Co's atomic electron affinity is 64 kJ/mol.

What is the atomic electron affinity of Ni? It is 112 kJ/mol.

The atomic electron affinity of the Cu atom is 119 kJ/mol.

What is the atomic electron affinity of Zn? It is zero or negative, since the atom doesn't bind an extra electron.

The atomic electron affinity of Ga is 29 kJ/mol.

The atomic electron affinity of the Ge atom is 119 kJ/mol.